DFT results

NiIr2O5 (space group Cmcm) by r2SCAN+U (remark: the magnetic order is undecided) => largest atomic magnetic moment 1.68 μ_B, net magnetization 0.00 T, energy by which FM order is favored over the best competing order -1 meV per magnetic atom
MnCoCuGe2 (space group Pmma) by r²SCAN => largest atomic magnetic moment 3.23 μ_B, net magnetization 0.00 T, magnitude of the spin polarization at the Fermi level 0.00 %, energy by which FM order is favored over the best competing order -53 meV per magnetic atom
Ag8Cd15PdAl8O32 (space group C2) by r²SCAN (remark: the magnetic order is undecided) => largest atomic magnetic moment 1.11 μ_B, net magnetization 0.03 T, energy by which FM order is favored over the best competing order 0.0 meV per magnetic atom
Fe2Co5Si (space group Pbam) by r²SCAN => largest atomic magnetic moment 2.97 μ_B, net magnetization 1.75 T, magnitude of the spin polarization at the Fermi level 36 %, energy by which FM order is favored over the best competing order 114 meV per magnetic atom
CsFeSiO4 (space group Imm2) by r²SCAN => largest atomic magnetic moment 3.58 μ_B, net magnetization 0.00 T, energy by which FM order is favored over the best competing order -195 meV per magnetic atom
Co3C2 (space group C2/m) by r²SCAN (remark: the magnetic order is undecided) => largest atomic magnetic moment 2.00 μ_B, net magnetization 1.26 T, magnitude of the spin polarization at the Fermi level 61 %, energy by which FM order is favored over the best competing order 0.0 meV per magnetic atom
TiMnFeAl (space group F-43m) by r²SCAN => largest atomic magnetic moment 3.27 μ_B, net magnetization 0.87 T, magnitude of the spin polarization at the Fermi level 15 %, energy by which FM order is favored over the best competing order 127 meV per magnetic atom
SrFe2O4 (space group P21) by r²SCAN => largest atomic magnetic moment 3.50 μ_B, net magnetization 0.00 T, energy by which FM order is favored over the best competing order -418 meV per magnetic atom
CrP2O7 (space group P-1) by r2SCAN+U => largest atomic magnetic moment 1.78 μ_B, net magnetization 0.19 T
MnAuO2 (space group C2/m) by PBEsol => largest atomic magnetic moment 3.03 μ_B, net magnetization 0.00 T, energy by which FM order is favored over the best competing order -96 meV per magnetic atom
Zn15PdO12S4 (space group P1) by r²SCAN (remark: the magnetic order is undecided) => largest atomic magnetic moment 1.00 μ_B, net magnetization 0.05 T
Gd3YO6 (space group Ia-3) by HSE06 => largest atomic magnetic moment 6.87 μ_B, net magnetization 0.00 T, energy by which FM order is favored over the best competing order -3 meV per magnetic atom
LiFeP2O7 (space group P-1) by r2SCAN+U => largest atomic magnetic moment 3.50 μ_B, net magnetization 0.00 T, energy by which FM order is favored over the best competing order -3 meV per magnetic atom; vs experiment: LiFeP2O7 (P21): ordered moment 4.6 μB (for Fe, at 1.5 K)
MnPoO3 (space group Pnma) by r2SCAN+U => largest atomic magnetic moment 4.23 μ_B, net magnetization 0.00 T, energy by which FM order is favored over the best competing order -27 meV per magnetic atom
PrGd7Mo12O48 (space group Cm) by r²SCAN (remark: 4f moments left out; the magnetic order is undecided) => largest atomic magnetic moment 6.86 μ_B, net magnetization 0.07 T, energy by which FM order is favored over the best competing order 0.0 meV per magnetic atom
MgNbFe4 (space group F-43m) by PBEsol => largest atomic magnetic moment 1.60 μ_B, net magnetization 0.87 T, magnitude of the spin polarization at the Fermi level 8 %, energy by which FM order is favored over the best competing order 61 meV per magnetic atom